DFT results

Task: estimate the DFT (PBE) result for ordered Hf0.5Ti0.5GeSi (F222).
Answer: volume per atom 16.2 Å3/atom

Task: estimate the r²SCAN+U fit to orders, mean field result for CoCrF6 (P-1) (transition: Curie).
Answer: mean-field Curie temperature from energy mapping 282 K

Q: What does DFT (PBE) give for hexagonal WC (P-6m2)?
A: The density of states N(E) averaged over approximately E_F ± 0.2 eV is 0.149 states/eV per atom, the direction-averaged Drude plasma frequency is 3.228 eV, the ω_p (basal plane) is 3.249 eV, the intraband plasma frequency ω_p (E ∥ c) is 3.186 eV, the direction-averaged ρλ is 25.69 10⁻¹⁶ Ω m² and the ab-plane ρ × λ is 24.52 10⁻¹⁶ Ω m².

Q: What does DFT (PBEsol) give for WSiAs (P4/nmm)?
A: The volume per atom is 15.2 Å3/atom.

Q: What does DFT (r2SCAN) give for K6Ir2O7 (C2/m)?
A: The mass per unit volume is 4.15 g/cm³ and the energy of cohesion is 3.97 eV per atom.

Q: What does DFT (r2SCAN) give for Li2CdTi3O8 (R-3m)?
A: The mass per unit volume is 4.02 g/cm³ and the energy of cohesion is 5.71 eV per atom.
Measurements on Li2CdTi3O8 (ordered spinel, P4332) find a density of 4.25 g/cm³ (X-ray density).

Task: estimate the DFT (PBEsol) result for chalcopyrite CdSnAs2 (I-42d).
Answer: G_VRH 23.85 GPa, Young's modulus (Voigt–Reuss–Hill average) 62.47 GPa, elastic stiffness coefficient c11 75.48 GPa, elastic stiffness coefficient c12 44.52 GPa, elastic stiffness coefficient c13 44.40 GPa and elastic stiffness coefficient c33 74.60 GPa
Experiment gives CdSnAs2 (I-42d) a Young's modulus of 75.3 GPa.

Q: What does hybrid DFT (HSE06) give for KScSeS (R3m)?
A: The computed band-gap energy is 2.41 eV.

Task: estimate the DFT (r2SCAN) result for Zr6RuSb2 (P-62m).
Answer: intrinsic resistivity at 300 K 123.0 micro-ohm cm

Task: estimate the r²SCAN+U result for NiMnAl2O6 (R3).
Answer: shear elastic modulus 138 GPa and Young's modulus E 346 GPa

Q: What does DFT (PBE) give for rock-salt YS (Fm-3m)?
A: The compression modulus is 95 GPa.
In the lab, it shows a bulk modulus of 93 GPa (powder, high-pressure energy-dispersive XRD).

Task: estimate the DFT (PBEsol) result for NbRuRhCu (P4mm).
Answer: volume per atom 14.0 Å3/atom

Task: estimate the DFT-LDA result for Ti2CN (P4/mmm).
Answer: density of states N(E) averaged over approximately E_F ± 0.4 eV 0.302 states/eV per atom and enthalpy of mixing ΔH_mix from the Fm-3m end members TiC and TiN -34.21 meV atom⁻¹

Q: What does r²SCAN+rVV10 give for WTcO4Cl2 (I4/mmm)?
A: The formation energy is -1.56 eV per atom.

Task: estimate the r²SCANh result for BaBiO2F (Pmma).
Answer: formation energy -2.47 eV per atom

Task: estimate the r²SCAN, from the optical spectrum result for CaTaN2 (P6_3/mmc).
Answer: Drude plasma frequency 5.17 eV

Task: estimate the DFT (r2SCAN) result for Mg3Hf2Nb2S8 (Cm).
Answer: mass per unit volume 5.48 g/cm³, formation energy with respect to competing phases 52 meV atom⁻¹ and energy of cohesion 5.14 eV per atom

Task: estimate the hybrid DFT (HSE06) result for RbAg2VS4 (Ama2).
Answer: computed E_g (direct) 2.00 eV

Q: What does DFT (PBEsol) give for rock-salt SnAs (Fm-3m) (+1% uniaxial strain parallel to [001])?
A: The volume per atom is 23.5 Å3/atom.

Q: What does PBE give for the Σ11(113) grain boundary in gold with segregated calcium?
A: The boundary energy σ_GB is 0.024 J/m^2, the interface separation work (W_sep) is 1.66 J/m^2, the weakest-bound solute segregation energy is -0.178 eV and the grain boundary expansion is 0.681 Å.

Q: What does DFT (PBEsol) give for GaBPSb (P3m1)?
A: The electron effective mass m* is 0.37 mₑ.

Task: estimate the anisotropic Eliashberg theory in r²SCAN result for NaCuH3 (I4/mmm).
Answer: anisotropic Eliashberg T_c (r2SCAN) 5.0 K

Task: estimate the strained cells' levels (r²SCAN, without spin-orbit coupling) result for NaCuO2 (C2/m).
Answer: DP constant for holes 1.0 eV

Q: What does r²SCAN+U give for TlNbCl3 (P-6)?
A: The net magnetic moment μ is 0.00 Bohr magnetons per atom.

Task: estimate the DFT (r2SCAN) result for ReMn6Ir6 (P4/mmm).
Answer: net magnetic moment μ 0.00 Bohr magnetons per atom

Q: What does DFT (r2SCAN) give for KLiMoO4 (P6_3)?
A: The mass per unit volume is 3.02 g/cm³, the formation energy with respect to competing phases is -3 meV atom⁻¹ and the energy of cohesion is 5.08 eV per atom.

Q: What does DFT (r2SCAN) give for V2W2GeC3 (P-6m2) (spin polarization neglected)?
A: The volume per atom is 11.2 Å3/atom.

Q: What does DFT (PBEsol) give for CeTh2O6 (I4/mmm) (temperature: 300)?
A: The κ_L in the highest-conductivity direction (BTE, PBEsol, 300 K) is 11.64 W/(m K), the smallest eigenvalue of κ_lat (PBEsol, phonon BTE, T = 300 K) is 8.42 W/(m K), the ratio of highest to lowest directional lattice thermal conductivity at 300 K from the Boltzmann transport equation with PBEsol is 1.38, the average lattice thermal conductivity of the isotopically pure crystal at 300 K (BTE, PBEsol) is 10.57 W/(m K), the average fractional linewidth Γ/ω at T = 300 K from the phonon BTE with PBEsol force constants is 2.1 % and the fraction of lattice thermal conductivity due to wave-like tunneling at 300 K from the Boltzmann transport equation with PBEsol is 6 %.

Q: What does r²SCAN+rVV10 give for LaBi2O4Cl (P4/mmm)?
A: The mass per unit volume is 7.76 g/cm³, the formation energy with respect to competing phases is -57 meV atom⁻¹ and the energy of cohesion is 5.00 eV per atom.

Q: What does DFT (PBE) give for BaCl (Fm-3m)?
A: The formation energy is -1.81 eV per atom.

Q: What does DFT (r2SCAN) give for NaLi2Au2 (P4/mbm)?
A: The net magnetic moment μ is 0.00 Bohr magnetons per atom.

Task: estimate the DFT (r2SCAN) result for 2H-LiTaS2.
Answer: pressure coefficient dν/dP of the highest optical mode at Γ 7.94 cm⁻¹ per GPa, mode Grüneisen parameter γ_i for the highest zone-centre optical mode 1.52, pressure slope dν/dP of the highest-wavenumber Raman band 3.12 cm⁻¹ per GPa, lowest Grüneisen coefficient of Brillouin-zone-centre vibrations with frequencies exceeding 50 cm⁻¹ 0.68, hydrostatic bulk modulus 89 GPa and highest Γ-point phonon frequency without LO–TO splitting 465 cm-1